Compound; Space group; Case; measured; Theory; Remark; Result
hexagonal ScMg2; P6/mmm; -; -; r2SCAN meta-GGA; -; "saturation magnetisation μ_0M_s 0.094 T; spin polarization P at the Fermi energy -3 %"
tetragonal Au4In3Sn; I4/mmm; 119Sn Mössbauer effect; -; r2SCAN meta-GGA; -; Sn isomer shift relative to CaSnO3 or SnO2 2.36 mm/s
Sc6NiRh2; Fmmm; -; -; r2SCAN meta-GGA; -; bulk modulus −V(∂P/∂V) 81.6 GPa
YCuSe2; C2/m; -; -; r2SCAN meta-GGA; -; "mh* (⊥ bc plane) 0.54 m_e; hole mass parallel to the c-axis 1.2 m_e; effective mass of holes in the b direction 1.2 m_e"
tetragonal Ag2BeGeSe4; I-4; hole carriers; -; HSE06 + SOC; -; maximum power factor divided by relaxation time at 300 K with a Seebeck coefficient magnitude of at least 100 μV/K 11 ×10¹⁰ W/(m K² s)
monoclinic ordered CuInTe0.5S1.5; C2; -; -; r2SCAN shifted to the HSE06 gap; -; "calculated absorption edge offset above Eg 0.04 eV; direct optical absorption onset E_onset at 10 μm⁻¹ 2.21 eV; direct contribution to the absorption coefficient at 589 nm 8.5 per μm; ideal solar cell efficiency for a 0.5 μm thick absorber with direct absorption only 30.8 %"
monoclinic hafnium dioxide; P2_1/c; lithium interstitial paired with a zirconium dopant on a hafnium site (Li(i)–Zr(Hf)); -; r2SCAN meta-GGA; "some electrons of Zr_Hf–Li_i(0) may be the host's own; some electrons of Zr_Hf–Li_i(-1) may be the host's own"; trap level Et − Ev (0/-) 4.55 eV
beta-K2Te2; P63/mmc; -; volume 42.70 Å³/atom (diffraction); r2SCAN+rVV10; -; volume 40.6 Å³ per atom
zinc-blende GaAs; F-43m; Cu on Ga's site next to S on As's site; -; r2SCAN meta-GGA; -; trap level Et − Ev (0/-) 0.18 eV
cubic Cd31MoSe32; Pm-3m; -; -; r2SCAN meta-GGA; the magnetic order is undecided; net magnetic moment μ 0.05 μB/atom
Fd-3m LaRu2(110) on R-3 ZnSnF6(01-12); -; -; -; r2SCAN+rVV10; -; "d_min (film–substrate) 2.07 Å; dipole-induced potential shift at the interface -3.16 eV"
rhombohedral calcium silicofluoride; R-3; neutral silicon vacancy (V(Si)); -; r2SCAN+rVV10; -; ΔM_tot per vacancy 0.00 Bohr magnetons
TlCuZrSe3; Cmcm; temperature: 900, bands: hse06, carriers: holes, doping: 19; -; AMSET without the carriers' screening of phonons (r2SCAN's bands fitted to HSE06's, with spin-orbit coupling); -; "AMSET hole drift mobility at T = 900 K 6 cm²/(V s); AMSET-calculated p-type mobility at 900 K along the axis with the second-highest mobility 6 cm²/(V s); fraction of hole scattering due to polar phonons in the pure crystal at 900 K 98 %; intrinsic hole–polar-phonon scattering rate at 900 K 428.2 per ps; AMSET-calculated mobility at 900 K for a hole concentration of 10¹⁹ cm⁻³ 6 cm²/(V s); electrical conductivity σ computed with AMSET for 10¹⁹ cm⁻³ hole doping at 900 K 10 S/cm"
monoclinic NiCuAs6; C2/m; -; -; r2SCAN meta-GGA; -; "modulus of the copper nuclear quadrupole coupling e²Qq/h 4.87 MHz; highest zero-field quadrupole resonance frequency of the Cu nuclei 2.44 MHz"
monoclinic RbUO3Cl; P2_1/m; -; -; r2SCAN meta-GGA; -; elastic stiffness C46 2.4 GPa
Heusler Co2FeGe; -; -; ordered moment 2.56 μB (for Fe, 5 K, powder neutron diffraction); PBE+D3; -; "Co spin magnetic moment ms 1.38 Bohr magnetons; Fe spin magnetic moment ms 2.81 Bohr magnetons"
L12 FeNi3; Pm-3m; start: r²SCAN; -; G0W0 from r2SCAN; -; "G0W0 electron lifetime at 2 eV 4.1 fs; inelastic mean free path (IMFP) of 2 eV electrons from G₀W₀ 3.6 nm; τh at 2 eV (G₀W₀) 4.0 fs; G0W0 hole inelastic mean free path at 2 eV 0.8 nm; inelastic mean free path (IMFP) of 5 eV electrons from G₀W₀ 1.5 nm; single-shot GW IMFP of majority-spin electrons divided by that of minority-spin electrons at 2 eV 10.5"
triclinic IrICl2; P-1; -; -; r2SCAN+rVV10; -; me* 2.00 m_e
Cs5S3; I4/m; -; -; r2SCAN+rVV10; -; "mean atoms-in-molecules (AIM) basin volume for Cs 36.4 Å^3; mean atoms-in-molecules (AIM) basin volume for S 38.1 Å^3"
tetragonal KGaSb2; P4_2/mnm; -; -; r2SCAN+rVV10; -; "crystallographic density Dx 4.46 g/cm^3; E_coh 2.78 eV per atom"
monoclinic K3TlCe2S6; C2/m; -; -; r2SCAN+rVV10; -; "hole effective mass at 5° from the c axis 1.3 m_e; effective mass of holes in the b direction 2.2 m_e; hole effective mass at 5° from the normal to the bc plane 12 m_e"
tetragonal CaCrO2; P4/mmm; -; -; MACE-MPA-0 (machine-learned potential); not the ground state; volume 13.2 Å³ per atom
monoclinic ordered Hf2CuAs0.5P0.5; Pm; -; -; r2SCAN meta-GGA; -; elastic stiffness C46 16.4 GPa
hexagonal (NH4)2MnF6; P6_3mc; -; -; r2SCAN+U+rVV10 shifted to the HSE06 gap; -; "direct optical absorption onset E_onset at 1 μm⁻¹ 5.74 eV; calculated absorption edge offset above Eg 0.04 eV; direct optical absorption onset E_onset at 10 μm⁻¹ 6.50 eV; direct contribution to the absorption coefficient at 589 nm 0.00 per μm; ideal solar cell efficiency for a 0.5 μm thick absorber with direct absorption only 0.0 %"